Computed values

In the lab, HfMo2O8 (C2/c) shows a = 11.414, b = 7.91, c = 7.439 Å (powder X-ray diffraction, on the paper's own axes). At the r²SCAN level, β-HfMo$_{2}$O$_{8}$ (-1% biaxial strain in the (001) plane) (remark: doubtful: two programs disagree under PBEsol) shows a lattice constant b of 7.802 Å.